{"formula": "FeYCsCl₆", "sg": "C2", "xc": "r2SCAN+U+rVV10", "iron site moment [μ_B]": 3.63}
{"formula": "Zn₂Au₂Pd₃", "sg": "R3̄m", "xc": "r²SCAN", "bare plasma frequency ωpl [eV]": 5.35, "root mean square (RMS) electron velocity on the Fermi surface [×10⁵ m/s]": 7.88, "product of electrical resistivity ρ and carrier mean free path λ [×10⁻¹⁶ Ω m²]": 15.1, "smallest principal plasma frequency [eV]": 5.29, "maximum plasma frequency [eV]": 5.48, "electrical resistivity times electron mean free path (ρ·λ) for transport along the best axis [×10⁻¹⁶ Ω m²]": 14.5}
{"formula": "CoMnP", "sg": "Pnma", "case": "(210) slab, terminated by P over Mn", "xc": "r²SCAN", "E_surf [J/m²]": 1.63}
{"formula": "SiP", "sg": "R3m", "case": "at 1 GPa", "xc": "HSE06+D3(BJ)", "computed energy band gap [eV]": 0.61, "experiment": "SiP (Cmc21) at ambient pressure: band gap = 1.71 eV"}
{"formula": "Hg₂Ca", "sg": "P6/mmm", "case": "(112̄0) slab, 12.2 Å slab", "xc": "HSE", "vacuum work function [eV]": 3.87}
{"formula": "Y₂SrO₄", "sg": "Pnma", "case": "substitutional zirconium impurity at the yttrium site, direct coordinates 0.08 0.25 0.89, Wyckoff symbol 4c", "xc": "r2SCAN with HSE06 band edges", "remark": "further charges may be stable", "PL band width W(300 K) for hole capture by the 0 state [eV]": 0.65}
{"formula": "4H-SiC", "sg": "P6₃mc", "case": "substitutional chromium impurity at the carbon site, site at 0 0 0.19, multiplicity 2, Wyckoff letter a", "xc": "HSE", "remark": "further charges may be stable", "triple donor level (+3/+2) above Ev [eV]": 0.06, "triple donor level (+3/+2) below Ec [eV]": 3.08, "double donor level (+2/+1) above Ev [eV]": 0.58, "double donor level (+2/+1) below Ec [eV]": 2.56, "donor level (+1/0) below Ec [eV]": 0.95, "acceptor level (0/−1) above Ev [eV]": 2.91, "experiment": "SiC (4H, P63mc): defect level below the conduction band = 0.15 eV (for Cr, donor), defect level below the conduction band = 0.18 eV (for Cr, acceptor, cubic site, DLTS and radiotracer)"}
{"formula": "Sn₂BiYO₇", "sg": "Imma", "xc": "r²SCAN", "compression modulus [GPa]": 181}